Within r2SCAN+rVV10, amorphous Hf71Al19Zr10 oxynitride with 26% N (remark: a learned potential made the glass) is found to have a specific heat capacity in the harmonic approximation at 500 K of 0.353 J/g·K and a specific heat capacity in the harmonic approximation at 600 K of 0.366 J/g·K.
trigonal InAg<sub>2</sub>Mg<sub>7</sub> [P3m1] was studied in r²SCAN, where its ρλ along the worst axis equals 17.6 ×10⁻¹⁶ Ω m².
Al4CoPr [Pmma] was studied in r²SCAN, where its elastic shear modulus equals 69.4 GPa, its Young modulus equals 168 GPa, its lateral contraction ratio ν equals 0.21, its density ρ equals 4.80 g cm⁻³, its bulk modulus −V(∂P/∂V) equals 94.8 GPa and its universal anisotropic index equals 0.28.
monoclinic Mn<sub>6</sub>OF<sub>11</sub> [Cm] was studied in r2SCAN+U and HSE06, where its maximum thickness-shear-mode (TSM) coupling coefficient k² equals 1.5 %, its largest effective e<sub>31</sub> of a substrate-clamped film equals 0.39 C m⁻² and its maximum piezoelectric energy-harvesting figure of merit (FOM) equals 1.8 GPa.
tetragonal Sn<sub>3</sub>AlSr [I4mm] was studied in r²SCAN, where its density of states at the Fermi energy including spin-orbit interaction equals 0.32 per eV per atom.
Within r²SCAN, rhombohedral AlPtNiLa [R3m] is found to have a density of states at the Fermi energy including spin-orbit interaction of 0.55 per eV per atom and an atomisation energy per atom including spin-orbit effects of 5.15 eV atom⁻¹.
Within HSE06+BSE, fergusonite TaLuO<sub>4</sub> [C2/c] (biaxial ε<sub>∥</sub> = +1%, (001) plane) (remark: doubtful) is found to have a ground-state direct-exciton binding energy of 0.871 eV, a spectral position of the lowest-energy bright exciton of 5.417 eV and a n(589 nm) with excitonic effects of 2.181.
Within r²SCAN, Np2Ti2O5S2 [I4/mmm] is found to have an E above hull of 0.0 meV atom⁻¹, a cohesive energy of 6.54 eV atom⁻¹, a density ρ of 6.93 g cm⁻³ and a DFT+SOC formation energy of -3.039 eV atom⁻¹.
BiCdS2Cl [Pnma] was studied in r²SCAN, where its clamped-ion dielectric permittivity ε(∞) equals 7.13, its ionic dielectric constant equals 20.0, its index of refraction (n) equals 2.67, its birefringence Δn equals 0.389, its normal-incidence reflectivity from ε<sub>∞</sub> equals 0.207 and its electronic polarizability equals 19.4 Å³ per formula unit.
Within r2SCAN+rVV10, monoclinic ScLaCa<sub>2</sub>Se<sub>4</sub> [P2/m] is found to have a magnitude of the Sc quadrupole coupling constant of 1.80 MHz and a highest zero-field quadrupole resonance frequency of the Sc nuclei of 0.361 MHz.
monoclinic Pt<sub>3</sub>CoTe<sub>8</sub> [C2/m] was studied in r2SCAN+rVV10, where its formation energy from the elements equals -0.38 eV atom⁻¹.
Within a dielectric-dependent hybrid+SOC, a Sr<sub>0.5</sub>Ca<sub>0.5</sub>SnO<sub>3</sub>/YScO<sub>3</sub> heterostructure on KTaO<sub>3</sub>(001) is found to have a VBM of the first layer relative to the second layer of -0.852 eV, a theoretical band gap E<sub>g</sub> of the first layer of 4.670 eV and a theoretical band gap E<sub>g</sub> of the second layer of 6.529 eV.
Within r²SCAN, trigonal Au<sub>6</sub>AgLa<sub>2</sub> [P-3m1] is found to have a CIE L* of 79, an a* of 0.00, a b* (CIELAB color) of 18 and a C* of 18.
tetragonal Ga<sub>2</sub>NP [P-4m2] was studied in GGA-PBEsol, where its cell parameter a equals 3.546 Å, its cell length c equals 9.720 Å, its density ρ equals 5.011 g cm⁻³ and its avg. NN distance r<sub>NN</sub> equals 2.122 Å.
Within PET-OMat-S (machine-learned potential), HfMoSn2S8 [C2/m] is found to have a frequency of the lowest Γ-point optical mode (negative values denote imaginary frequencies) of -25.90 1/cm.
hexagonal Cu<sub>5</sub>Yb was studied in r²SCAN, where its interband part of Im ε(ω) at a photon energy of 3 eV equals 7.2 and its interband part of Im ε(ω) at a photon energy of 5 eV equals 5.2.
ordered ReS1.25Se0.75 [P3m1, trigonal] was studied in HISS, where its theoretical energy gap equals 0.00 eV.
Within r²SCAN, orthorhombic AlPt<sub>2</sub>Ba [Pnma] is found to have a mean atomic volume of 21.8 Å^3/atom.
Within a search for surface states (r2SCAN), tetragonal ordered Cd<sub>0.5</sub>Zn<sub>0.5</sub>SiAs<sub>2</sub> [I-4] (remark: may differ on a face or cut of like energy) is found to have a semilocal-DFT surface bandgap of 0.79 eV.
Within r²SCAN, cubic ZnNaK<sub>2</sub>F<sub>6</sub> [Fm-3m] is found to have a mean atomic spin moment of zinc including its induced spin density of 1 μ_B.
Within r2SCAN+U shifted to the HSE06 gap, orthorhombic PaGeV<sub>2</sub>O<sub>8</sub> [Cmm2] is found to have a theoretical onset–gap separation (E<sub>onset</sub> − E<sub>gap</sub>) of 0.64 eV, a direct absorption edge (α = 10 μm⁻¹) of 2.76 eV, a coefficient of direct absorption for 589 nm light of 0.00 per μm and an ideal solar cell efficiency for a 0.5 μm thick absorber with direct absorption only of 6.5 %.
Within r2SCAN+rVV10 shifted to the HSE06 gap, orthorhombic NbK<sub>3</sub>Te<sub>2</sub>S<sub>2</sub> [Fmm2] is found to have a refractive index in the long-wavelength limit of 2.27, a clamped-ion dielectric permittivity ε(∞) of 5.15, a refractive index n (λ = 589 nm) of 2.67, a long-wavelength Δn of 0.172, a Δn at 589 nm of 0.649 and a direct absorption edge (α = 1 μm⁻¹) of 2.07 eV.
orthorhombic Cu<sub>2</sub>RbBr<sub>3</sub> [Cmcm] was studied in HSE, where its theoretical minimum direct energy gap equals 3.40 eV and its theoretical E<sub>g</sub>^SOC equals 3.35 eV.
orthorhombic Co<sub>2</sub>Ge [Pnma] (treated as non-magnetic) was studied in LDA (remark: doubtful: it includes the strain energy of another functional's geometry), where its total energy with respect to the ferromagnetically initialised solution equals 0.64 meV per Co atom.
cubic Ni<sub>3</sub>ZnS<sub>4</sub> [P-43m] was studied in PBEsol+DMFT, where its largest persistent d-electron local moment in the paramagnet equals 0.182 μ_B, its maximum instantaneous local moment of a d shell equals 1.094 μ_B and its quasiparticle mass enhancement equals 1.427.
Within r2SCAN+rVV10, tetragonal La<sub>2</sub>CaSb<sub>2</sub> [P4/mbm] is found to have a number of electrons in occupied 5p states per Sb atom of 3.9 and an occupied Sb 5p band center relative to the Fermi level of -2.47 eV.
Pt substituting for Ge in beta-MoGe2 [I4/mmm] (1 in 18) was studied in r²SCAN, where its energy of substitution equals 1.26 eV.
Within PET-MAD-S 1.6 (machine-learned potential), a neutral vacant vanadium site (6-fold site) in rhombohedral W<sub>4</sub>V<sub>9</sub> [R-3m] (V-rich environment, 52 atoms per supercell) is found to have a formation enthalpy of 2.20 eV.
tetragonal Al<sub>4</sub>SiO<sub>8</sub> [P-4m2] was studied in HSE, where its theoretical energy gap equals 7.42 eV. Measurements on Al4SiO8 (mullite, Pbam) find a band gap of 7.7 eV (single crystal, 2:1-mullite).
Within rVV10, monoclinic PS [C2/c] is found to have a mean atomic volume of 23.4 Å^3/atom. As measured, it has a volume of 23.57 Å³/atom (diffraction).
Within r²SCAN, trigonal Np<sub>2</sub>TlCs<sub>3</sub>O<sub>9</sub> [P-3m1] is found to have a mean atomic volume of 18.8 Å^3/atom.
Na3MnF6 [P21/c] was studied in r2SCAN+U, where its elastic shear modulus equals 23.4 GPa, its Young modulus equals 61.1 GPa, its lateral contraction ratio ν equals 0.30, its density ρ equals 3.19 g cm⁻³, its bulk modulus −V(∂P/∂V) equals 51.7 GPa and its universal anisotropic index equals 0.31.